{"formula": "Y2VRu3", "sg": "Cmmm, no. 65", "xc": "DFT-r2SCAN", "spectral width of the hyperbolic regime [eV]": 0.00, "mean ε2 over 800–2500 nm (interband only, no Drude term)": 35}
{"formula": "In5Al2Sb7", "sg": "P1", "case": "neutral In vacancy (site 3 of 3), 42-atom cell, from the pure elements", "xc": "DFT-HSE06", "remark": "doubtful: it includes the strain energy of another functional's geometry", "energy of formation [eV]": 3.35}
{"formula": "YRuO4", "sg": "P21/c, no. 14", "case": "(001) slab, O termination above Y", "xc": "DFT-r2SCAN", "γ_surf [J/m^2]": 1.24}
{"formula": "Ba6Zn6ZrS14", "sg": "I4/mcm, no. 140", "case": "600 K", "xc": "r2SCAN+rVV10", "phonon frequency at 50% of cumulative κ_lat (grain size 100 nm) [cm⁻¹]": 40, "phonon frequency at 90% of cumulative κ_lat (grain size 100 nm) [cm⁻¹]": 280}
{"formula": "Sr2V0.75Cr0.25O4", "sg": "I4/mmm, no. 139", "case": "random substitutional alloy", "xc": "r2SCAN+U", "formation energy from the elements [eV/atom]": -2.98}
{"formula": "TlS2AtO8", "sg": "C2/m, no. 12", "xc": "DFT-r2SCAN", "n-type DOS effective mass [m_0]": 6.9, "NC (300 K) [per cm³]": 4.5e+20, "ΔE to next CB [eV]": 0.48, "effective mass of holes [m_0]": 6.3, "mh* (DOS) [m_0]": 11, "effective density of states at the valence band edge at room temperature [per cm³]": 9.6e+20}
{"formula": "InAlS3", "sg": "P61", "xc": "G₀W₀@r2SCAN", "calculated minimum direct gap minus fundamental gap from G0W0, excluding exciton binding [eV]": 0.08}
{"formula": "moncheite (PtTe2)", "experiment": "volume = 24.43 Å³/atom (diffraction)", "xc": "r2SCAN+D3(BJ)", "volume per atom [Å3/atom]": 24.8}
{"formula": "Ti2AuC", "sg": "R3m", "xc": "DFT-PBEsol", "compression modulus [GPa]": 172}
{"formula": "BaMg7Al5", "sg": "Imm2, no. 44", "xc": "DFT-r2SCAN", "interband ε2 at 0.5 eV": 127, "interband ε2 at 0.75 eV": 90, "interband ε2 at 1 eV": 64, "interband ε2 at 1.25 eV": 48, "interband ε2 at 1.5 eV": 37, "interband ε2 at 2 eV": 22}
{"formula": "AcVAsO6", "sg": "P312, no. 149", "xc": "r2SCAN+U", "n-type DOS effective mass [m_0]": 12, "NC (300 K) [per cm³]": 1e+21, "separation between the lowest conduction band and the next one of the same spin [eV]": 0.01, "effective mass of holes [m_0]": 6.1, "mh* (DOS) [m_0]": 6.0, "effective density of states at the valence band edge at room temperature [per cm³]": 3.7e+20}
{"formula": "Rb3Al2Bi3", "sg": "Cmcm, no. 63", "xc": "r2SCAN+rVV10", "energy above the convex hull [meV atom⁻¹]": 0.0, "cohesive energy Ec [eV/atom]": 2.60, "theoretical density [g/cc]": 5.02, "formation enthalpy with spin-orbit coupling [eV/atom]": -0.376}
{"formula": "ZrCo5Ga7", "sg": "Imm2, no. 44", "xc": "DFT-r2SCAN", "plasma frequency ωp [eV]": 3.09, "RMS Fermi velocity [×10⁵ m/s]": 3.22, "ρ·λ [×10⁻¹⁶ Ω m²]": 19.3, "lowest plasma frequency ωp [eV]": 2.73, "maximum Drude plasma frequency [eV]": 3.45, "product of resistivity and electron mean free path along the most favourable axis [×10⁻¹⁶ Ω m²]": 14.1}
{"formula": "CaLaMnNbO6", "sg": "Pc, no. 7", "xc": "r2SCAN+U and HSE06", "remark": "signs depend on the cell's orientation", "piezoelectric matrix element d11 (strain-charge form) [pC/N]": 2.4, "piezoelectric matrix element d12 (strain-charge form) [pC/N]": -3.2, "piezoelectric matrix element d13 (strain-charge form) [pC/N]": 0.2, "piezoelectric matrix element d15 (strain-charge form) [pC/N]": 0.1, "piezoelectric matrix element d24 (strain-charge form) [pC/N]": -1.7, "piezoelectric matrix element d26 (strain-charge form) [pC/N]": -1.0}
{"formula": "BaMgPF", "sg": "P4/nmm, no. 129", "xc": "DFT-r2SCAN", "vibrational free energy at 50 K [meV atom⁻¹]": 37, "vibrational free energy at 100 K [meV atom⁻¹]": 34, "vibrational free energy at 200 K [meV atom⁻¹]": 18, "vibrational free energy at 298 K [meV atom⁻¹]": -8, "vibrational free energy at 600 K [meV atom⁻¹]": -130, "vibrational free energy at 1000 K [meV atom⁻¹]": -351}
{"formula": "β-Na2ThF6", "case": "(10-11) slab, half a plane of F termination above F and NaF, from the bulk band edges", "xc": "DFT-HSE06", "E_vac − E_VBM [eV]": 10.91}
{"formula": "CaMg2ZnF8", "sg": "Cmmm, no. 65", "xc": "DFT-r2SCAN", "average partial charge on calcium by Bader partitioning [e]": 1.68, "average partial charge on magnesium by Bader partitioning [e]": 1.80, "average partial charge on zinc by Bader partitioning [e]": 1.53, "average partial charge on fluorine by Bader partitioning [e]": -0.85}
{"formula": "PbCrF6", "sg": "R-3m, no. 166", "xc": "PBEsol+SOC", "magnetization M [Bohr magnetons per atom]": 0.25}
{"formula": "amorphous Si55B38K7 oxide", "xc": "r2SCAN with HSE06's shift", "remark": "a learned potential made the glass", "calculated optical band gap (Tauc) [eV]": 7.879, "optical constant n at 633 nm": 1.455}
{"formula": "Ba2PdPtGa6", "sg": "R-3m, no. 166", "xc": "DFT-r2SCAN", "plasma frequency ωp [eV]": 2.39, "RMS Fermi velocity [×10⁵ m/s]": 4.65, "ρ·λ [×10⁻¹⁶ Ω m²]": 44.6, "lowest plasma frequency ωp [eV]": 2.35, "maximum Drude plasma frequency [eV]": 2.46, "product of resistivity and electron mean free path along the most favourable axis [×10⁻¹⁶ Ω m²]": 43.0}
{"formula": "Sc4MgIr2Zn", "sg": "R-3m, no. 166", "case": "193Ir Mössbauer resonance", "xc": "DFT-r2SCAN", "isomer shift at Ir nuclei with respect to a metallic Ir absorber [mm/s]": 1.73}
{"formula": "Cu2ZnSnS4", "sg": "Pmn21, no. 31", "case": "H at an interstitial site, in the growth environment that most promotes this defect", "xc": "r2SCAN with HSE06 band edges", "E_form at the VBM (q = +1) [eV]": 0.96, "E_form at the VBM (q = 0) [eV]": 2.13, "E_form at the VBM (q = -1) [eV]": 2.93}
{"formula": "ZrSi2/ZnTe(001) Schottky contact", "xc": "DFT-r2SCAN", "interfacial energy [J/m^2]": 0.23}
{"formula": "Cs3BiSe3", "sg": "P213, no. 198", "xc": "r2SCAN+rVV10", "n-type DOS effective mass [m_0]": 8.2, "NC (300 K) [per cm³]": 5.9e+20, "ΔE to next CB [eV]": 0.00, "effective mass of holes [m_0]": 14, "mh* (DOS) [m_0]": 15, "effective density of states at the valence band edge at room temperature [per cm³]": 1.5e+21}